Formula, Symmetry, Case, experiment, Functional, Remark, Result
CrN, Cmcm, -, -, HSE06 hybrid DFT, -, calculated least direct gap 2.46 eV
BaSrTiF6, P4/nmm, -, -, r2SCAN+U, -, largest atomic moment 1.38 μB; magnetisation 0.00 T; lead of parallel spins over the best other order -58 meV per magnetic atom
AsCr5Rh6, "Immm, #71", -, -, r2SCAN meta-GGA, -, shear modulus 101 GPa; Young's modulus 258 GPa; Poisson ratio 0.28; density 9.64 g/cm³; hydrostatic bulk modulus 194 GPa; universal anisotropy index 0.82
GaIn5P6 (100), "C2, #5", film thickness 12.3 Å, -, HSE06 hybrid DFT, -, surface electron affinity 3.72 eV
CrRb4Se4, "P4_2/nmc, #137", -, -, r2SCAN+rVV10, -, effective density of valence states at 300 K 6.2e+19 per cm³; distance to the next valence band of its spin 0.07 eV; distance to the valence top of the other spin 0.56 eV
Sr3NiGa10, Pmmm, -, -, r2SCAN meta-GGA, -, nearest neighbours (Ga–Ga) 2.48 Å; nearest neighbours (Ni–Ga) 2.51 Å; nearest neighbours (Sr–Ga) 3.28 Å
NiAs-type MnTe, -, -, -, PBEsol+U, -, highest polar longitudinal frequency 187 cm-1
Ge2Ni5, "C2/c, #15", -, -, r2SCAN meta-GGA, -, "electrons per atom (filled shells, Ni 3d) 8.9; band centre from the Fermi level (filled shells, Ni 3d) -1.96 eV; electrons per atom (filled shells, Ge 4s) 1.4; band centre from the Fermi level (filled shells, Ge 4s) -10.03 eV; electrons per atom (filled shells, Ge 4p) 3.1; band centre from the Fermi level (filled shells, Ge 4p) -4.87 eV"
"body-centered cubic Na (100)/orthorhombic PtGe (001), coincidence cell 3", -, -, -, r2SCAN+rVV10, -, work of separation 1.52 J/m²; shortest distance across 2.88 Å; contact potential -2.09 eV
CaCu3In2, "Cmcm, #63", -, -, r2SCAN meta-GGA, -, resistivity times mean free path along worst axis 18.1 ×10⁻¹⁶ Ω m²
Bi3Ca3Rh2, "P4/mmm, #123", -, -, r2SCAN+rVV10, -, volume 26.4 Å³/atom
CGe3Ti5, "P6_3/mcm, #193", -, -, r2SCAN meta-GGA, -, states at the Fermi level 0.63 per eV per atom
Gd5O24Y11 (01-1), "P1, #1", "YO2 termination above O, from the bulk band edges", -, HSE06 hybrid DFT, -, surface ionization energy 5.80 eV
Ag2BeGeSe4, "I-4, #82", electron transport, -, HSE06 + SOC, -, Seebeck coefficient at 900 K (doping 1e+18 per cm³) -452 μV/K; Seebeck coefficient at 900 K (doping 1e+19 per cm³) -268 μV/K; Seebeck coefficient at 900 K (doping 1e+20 per cm³) -151 μV/K
C2LaRh, "Amm2, #38", -, -, r2SCAN meta-GGA, -, "electrons per atom (filled shells, C 2p) 3.1; band centre from the Fermi level (filled shells, C 2p) -4.93 eV"
NbVCo2Si2, Pm, -, -, HSE06 hybrid DFT, -, calculated band gap 1.45 eV
Ra2CuV2F12, P1, -, -, r2SCAN+U, -, "sizes of spin moments (with spin-orbit coupling, Cu) 0.74 μB; sizes of spin moments (with spin-orbit coupling, V) 1.50 μB"
calcite-type AlBO3, -, -, -, r2SCAN meta-GGA, -, net magnetic moment 0.00 μB/atom
Al0.125Ga0.875N/Al0.375Ga0.625N interface on GaN(0001), -, -, -, HSE06 + SOC, this method failed a lab check: barrier for holes, hole barrier from the first layer into the second 0.130 eV
Ti2SbTe2, R-3m, -, -, r2SCAN+rVV10, -, formation energy -0.67 eV/atom
Br6Cl2Ga2Mn, "C2/m, #12", -, -, HSE06 hybrid DFT, -, calculated band gap 4.23 eV
Al3Ba2Cu2, "C2/m, #12", -, -, r2SCAN meta-GGA, -, formation energy -0.24 eV/atom
CdZn4O5, I-4m2, -, -, DFT (PBEsol), -, lowest optical phonon at the zone centre (negative if imaginary) 56.37 cm⁻¹
B3Ba5FO9, "Pnma, #62", -, "optical gap 5.42 eV (orthorhombic, Sr5(BO3)3F type, single crystal, 80 K, optical absorption)", HSE06 hybrid DFT, -, calculated band gap 5.60 eV